Computed values

r2SCAN gives Pa3Ni3Sn4 (space group I-43d) a calculated band gap of 0.00 eV. r2SCAN predicts that Cs2KGaF6 (space group Fm-3m) has a calculated band gap of 7.32 eV. r2SCANh predicts that Cs₄Cu₂PdS₆ (space group P-1) has a calculated band gap of 1.88 eV. PW91 gives Al₂O₆PbZr (space group P4/mmm) (on the lattice of BaAl2ZrO6) a calculated band gap of 1.78 eV. r2SCAN predicts that AsLa₂Sb (space group I4₁/amd) has a calculated band gap of 0.00 eV. PBE0@PBE gives defect chalcopyrite CdGa₂Se₄ a calculated band gap of 2.97 eV. In the lab, it shows a band gap of 2.43 eV. LDA predicts that the GeNiPtSi (100) surface (space group Pmn2₁) (7.1 Å film) has a calculated band gap of 0.00 eV. r2SCAN predicts that AlHf₂N₄Nb (space group I-4m2) has a calculated band gap of 0.00 eV. HSE06+D3 gives ClTl (space group Pm-3m) a calculated band gap of 2.73 eV. Measurements on it find a band gap of 3.2 eV (single crystal, luminescence excitation spectra). PBE gives chalcopyrite AgAlS₂ a calculated band gap of 1.88 eV. In experiments on it, the band gap is 3.13 eV (chalcopyrite). r2SCAN gives beta-LiAl (space group Fd-3m) (+1% uniaxial strain along [110]) a calculated band gap of 0.00 eV. As measured, unstrained LiAl (NaTl type, Fd-3m) has a band gap of 0 eV (metallic, no gap). HSE06 gives Cl₂CsI (space group P4/mmm) a calculated band gap of 2.63 eV. PBEsol predicts that vacancy-ordered double perovskite Cl₆Rb₂Ti (space group Fm-3m) has a calculated band gap of 2.11 eV. HSE06 predicts that YbSbO4 (space group I41md) has a calculated band gap of 2.76 eV. HSE06 predicts that CsPbF3 (space group R3c) has a calculated band gap of 4.76 eV. HSE06 predicts that Cl₂IK (space group R-3m) has a calculated band gap of 3.14 eV. HSE06 gives a sheet of 3R-MoS₂ (5 layers) a calculated band gap of 1.35 eV. r2SCAN+rVV10 gives KYBeSe3 (space group Cmcm) a calculated band gap of 2.43 eV. GW (G₀W₀@PBE) gives NaCl-type SrTe a calculated band gap of 2.81 eV. When it is measured, the smallest direct gap is 3.6 eV (optical spectroscopy). r2SCAN0 gives GePt₂SiTi₂ (space group P-4m2) (+6.75% shear strain between [001] and [110]) a calculated band gap of 2.21 eV. PBE gives GeSi3 (space group P3m1) (-2% biaxial strain in the (0001) plane) a calculated band gap of 0.33 eV. r2SCAN predicts that EuHg2 (space group P6/mmm) has a calculated band gap of 0.00 eV. r2SCAN gives Ni3VTe4 (space group P-43m) a calculated band gap of 0.00 eV. r2SCAN+rVV10 gives Be(OH)2 (space group P212121) a calculated band gap of 6.17 eV.